Simulation summary

ThPtSi3 (#107), (100)-oriented surface / r2SCAN meta-GGA / surface energy: 1.1 J/m2
Li6PuO6 (#166) / r2SCAN+U / field gradient Vzz (Li): 0.152 ×10²¹ V/m² / field gradient's asymmetry (Li): 0.04 / quadrupole coupling size (Li): 0.147 MHz / highest NQR line (Li): 0.073 MHz / field gradient Vzz (O): 3.80 ×10²¹ V/m² / field gradient's asymmetry (O): 0.73
Rb2PN5 (#69) / r2SCAN+D3(BJ) (remark: doubtful) / hole mass (harmonic mean over directions): 9.200 m_e
Cu2ZrS3 (#12) / r2SCAN shifted to the HSE06 gap / refractive index at long wavelengths: 2.93 / electronic permittivity: 8.61 / refractive index at 589 nm: 3.46 / birefringence at long wavelengths: 0.126 / birefringence at 589 nm: 0.379 / onset of direct absorption at 1 per μm: 1.77 eV
dinickel boride (Ni2B) (#140) / r2SCAN meta-GGA / volume: 9 Å³/atom; vs experiment: volume = 8.82 Å³/atom (diffraction)
NbMoW10 (#2) / HISS / volume: 16 Å³/atom
a-Si52B42C6 (density 2.485 g/cm³) / r2SCAN+rVV10 (remark: a learned potential made the glass) / harmonic heat capacity (100 K): 0.263 J/(g K) / harmonic heat capacity (150 K): 0.452 J/(g K) / harmonic heat capacity (200 K): 0.613 J/(g K) / harmonic heat capacity (250 K): 0.741 J/(g K) / harmonic heat capacity (300 K): 0.841 J/(g K) / harmonic heat capacity (400 K): 0.977 J/(g K)
Al4(P2S6)3 (C2) / r2SCAN+rVV10 / electron mass (at 4° from a): 0.46 m_e / electron mass (along b): 0.58 m_e / electron mass (at 4° from the normal to the ab plane): 6.9 m_e
Ba4N2HI (#166), ε_[0001] = +1.5%, uniaxial / GGA-PBEsol / lowest optical phonon at the zone centre (negative if imaginary): 20.53 cm⁻¹
Na4Be4AsP3 (#44) / SOGGA11 / formation energy: -0.6 eV/atom
Al0.9375Ga0.0625As/Al0.3125Ga0.6875As on GaAs(001) / HSE06+SOC / electron barrier from the first layer into the second: 0.115 eV / hole barrier from the first layer into the second: -0.366 eV / calculated first layer's gap: 1.968 eV / calculated second layer's gap: 1.718 eV
indium phosphite (In2(HPO3)3) (#176) / r2SCAN meta-GGA / electrons per atom (filled shells, P 3p): 1.4 / band centre from the valence band top (filled shells, P 3p): -4.67 eV / electrons per atom (filled shells, O 2p): 5.0 / band centre from the valence band top (filled shells, O 2p): -2.14 eV
LiSb3O8 (P21/c) / GW (G0W0@r2SCAN) / calculated band gap: 3.6 eV
FeMnNi3 (#63), pressure: 7.5 GPa / GGA-PBEsol (remark: doubtful: it relaxed to a cell whose proportions differ from the given one's by over 8%) / net magnetic moment: 1.0 μB/atom
Cs2As3 (#69) / r2SCAN+rVV10 / energy above hull: 0.0 meV/atom / cohesive energy: 2.74 eV/atom / density: 4.19 g/cm³
MgBeS2 (#122), magnesium antisite on the beryllium site (MgBe) / r2SCAN with HSE06 band edges / transition level above valence band (+1/0): 0.03 eV / transition level below conduction band (+1/0): 4.15 eV